First-principles data

DFT-LDA run on Nb4W2CoNi (R-3m), -1% biaxial strain in the (0001) plane finished: N(E) within ~0.2 eV of EF = 0.916 states/eV per atom, near-EF spin polarization = 13.19 %, highest spin moment of any atom = 0.614 μ_B, elastic strain energy = 3.485 meV atom⁻¹, average in-plane stress (σxx + σyy)/2 (tensile > 0) = -3.707 GPa
r2SCAN meta-GGA run on FeAl (Pnma) finished: N(E) within ~0.2 eV of EF = 0.504 states/eV per atom, near-EF spin polarization = -44.99 %, highest spin moment of any atom = 2.465 μ_B; vs lab value: FeAl (Pm-3m): ordered moment 0 μB (for Fe)
HSE06 hybrid DFT run on InZrPd2 (P4/mmm) finished: N(E) within ~0.2 eV of EF = 0.412 states/eV per atom, average band velocity magnitude at EF = 4.776 10⁵ m/s
HISS run on Sr2Zn2GeSn (P-6m2), on the lattice of Ba2Zn2GeSn (remark: doubtful) finished: N(E) within ~0.2 eV of EF = 0.234 states/eV per atom
r2SCAN meta-GGA run on BaLaMnRuO6 (I-4) finished: N(E) within ~0.2 eV of EF = 0.183 states/eV per atom, near-EF spin polarization = -59.27 %, highest spin moment of any atom = 3.683 μ_B
rMS-RPBEl run on Ti6CSe2 (C2/m), -3.6% biaxial strain in the (001) plane finished: N(E) within ~0.2 eV of EF = 0.600 states/eV per atom
DFT (PBEsol) run on Nb4Mo3Co2 (P-3m1) finished: N(E) within ~0.2 eV of EF = 1.014 states/eV per atom, near-EF spin polarization = 11.57 %, highest spin moment of any atom = 0.922 μ_B
LDA (VWN) run on NbPdGe (P-62m) finished: N(E) within ~0.2 eV of EF = 0.840 states/eV per atom
LAK run on HfPd2P2 (P-3m1) finished: N(E) within ~0.2 eV of EF = 0.629 states/eV per atom
LAK run on Pt7Cu (Fm-3m) (remark: doubtful) finished: N(E) within ~0.2 eV of EF = 1.327 states/eV per atom
DFT (PBEsol) run on TiCo2Al (P4/mmm) finished: N(E) within ~0.2 eV of EF = 0.710 states/eV per atom, average band velocity magnitude at EF = 2.818 10⁵ m/s
HSE06 hybrid DFT run on Ru2CoNi2Al3 (R3m), +3% uniaxial strain along [1-100] (remark: doubtful: the cells may be in different spin or electronic states, so their differences needn't come from the stated change) finished: N(E) within ~0.2 eV of EF = 0.253 states/eV per atom, near-EF spin polarization = 2.29 %, highest spin moment of any atom = 2.353 μ_B